Computed values

r²SCAN+rVV10 gives RbCaNpCl6 (P-31c) a hull distance of 65 meV per atom, a cohesive energy (E_coh) of 4.29 eV/atom, a D_calc of 3.19 g/cc and a formation energy E_f calculated with spin–orbit coupling (SOC) of -2.503 eV/atom.
r²SCAN+rVV10 gives Im-3m W(111) on P-3m1 AgScSe2(0001) (remark: this method failed a lab check: work of separation) a work of separation per unit area of 2.23 J/m^2.
r²SCAN + spin-orbit coupling gives ZnSnAsP (R3m) (remark: The undoped crystal's own electrons and holes change the coefficient by 10 μV/K or more up to 10¹⁹ per cm³ at 600 K and up to 10¹⁹ at 900 K, and the second set's often at heavier doping and lower temperature too. Those values, of which some even have their sign reversed, hang on the gap, and on giving electrons and holes the same relaxation time. r2SCAN usually makes a gap too narrow. HSE06 gives these bands a gap of 0.57 eV) an intrinsic Seebeck coefficient along the a axis at 300 K of -202 μV/K, an intrinsic Seebeck coefficient along the a axis at 600 K of -104 μV/K, an intrinsic Seebeck coefficient along the a axis at 900 K of -85 μV/K, a Seebeck coefficient along c at zero doping and T = 300 K of -345 μV/K, a Seebeck coefficient along c at zero doping and T = 600 K of -268 μV/K and a Seebeck coefficient along c at zero doping and T = 900 K of -268 μV/K.
r²SCAN predicts that Mg8Sb (I4/mmm) has a shear modulus G of 15.6 GPa, an elastic modulus of 41.7 GPa, a Poisson's coefficient ν of 0.33, a D_calc of 2.57 g/cc, a bulk modulus under hydrostatic loading of 41.8 GPa and a universal anisotropy index (5G_V/G_R + K_V/K_R − 6) of 1.2.
r²SCAN gives TaRh2Zn (I4/mmm) a phonon cutoff energy of 29 meV.
r²SCAN gives CaIn5 (Cmmm) (remark: metallic, and in good metals electrons carry most of the heat) a Pugh's ductility index (B/G) of 3.54, a speed of sound (longitudinal) of 2.97 km s⁻¹, a S-wave velocity V_S of 1.35 km s⁻¹, a Debye-averaged speed of sound of 1.52 km s⁻¹, a Debye temperature of 152 K and a κ_min of 0.36 W m⁻¹ K⁻¹.
r²SCAN gives Mn3Pt (P-4m2) a C11 of 162 GPa, a C12 of 125 GPa, a C13 of 85.0 GPa, a C33 of 183 GPa, a C44 of 96.6 GPa and a C66 of 112 GPa.
HSE06 predicts that Na2O (Fd-3m) (+1% biaxial strain in the (111) plane) has a length of lattice vector a of 9.954 Å, a D_calc of 0.835 g/cc, a mean distance to the closest neighbouring atom of 2.154 Å, a shortest O–neighbor distance in the first coordination shell of 2.151 Å, a longest O–X distance (X = first-shell neighbor) of 2.157 Å and an out-of-plane strain normal to (111) of -1.161 %. Experimentally, unstrained Na2O (Fm-3m) has a density of 2.395 g/cm³.
r²SCAN+rVV10 predicts that La6IrS5 (C2/m) has an avg. Bader charge (La) of 1.60 e, an avg. Bader charge (Ir) of -2.04 e and an avg. Bader charge (S) of -1.51 e.
r²SCAN gives shortite Na2Ca2(CO3)3 a shear modulus G of 36.1 GPa, an elastic modulus of 92.0 GPa, a Poisson's coefficient ν of 0.28, a D_calc of 2.64 g/cc, a bulk modulus under hydrostatic loading of 66.4 GPa and a universal anisotropy index (5G_V/G_R + K_V/K_R − 6) of 0.41. As measured, it has a density of 2.6 g/cm³ (shortite, microbalance) and a bulk modulus of 56.6 GPa (single crystal, single-crystal X-ray diffraction to 14 GPa).
r²SCAN predicts that Hf4GaSiC2 (P-6m2) has a plasma energy of 4.18 eV, a Fermi velocity v_F (rms) of 5.82 ×10⁵ m/s, a λ × ρ_0 of 16.8 ×10⁻¹⁶ Ω m², an ω_p,min of 3.61 eV, a maximum plasma frequency of 4.43 eV and a resistivity–mean free path product along the best axis of 15.4 ×10⁻¹⁶ Ω m².
r²SCAN predicts that Ba2Au6GaAl (C2/m) has an imaginary dielectric function ε_2 (interband only) at 0.5 eV of 62, an imaginary dielectric function ε_2 (interband only) at 0.75 eV of 52, an imaginary dielectric function ε_2 (interband only) at 1 eV of 35, an imaginary dielectric function ε_2 (interband only) at 1.25 eV of 25, an imaginary dielectric function ε_2 (interband only) at 1.5 eV of 18 and an imaginary dielectric function ε_2 (interband only) at 2 eV of 14.
PBEsol predicts that the (100) surface of MgVGe (P4/nmm) (3.8 Å film) has a density of electronic states g(E) within roughly 0.2 eV on either side of the Fermi level of 1.190 states/eV per atom.
r²SCAN+rVV10 with HSE06 band edges gives orthorhombic perovskite BaTiO3(010) on a La2Si2O7(011) substrate a band offset VBM(BaTiO3) − VBM(La2Si2O7) of -0.34 eV and a band offset CBM(BaTiO3) − CBM(La2Si2O7) of -3.78 eV.
r²SCAN+U gives MgNiCoF6 (P-31c) (at 600 K) a frequency below which phonons contribute 50% of κ_L of 77 cm-1 and a frequency below which phonons contribute 90% of κ_L of 212 cm-1.
HISS gives LaCo3Pd2 (Cmmm) a density of electronic states g(E) within roughly 0.2 eV on either side of the Fermi level of 0.284 states/eV per atom, a spin polarization near the Fermi level of -6.05 % and a largest local spin magnetic moment μ_spin of 2.282 Bohr magnetons.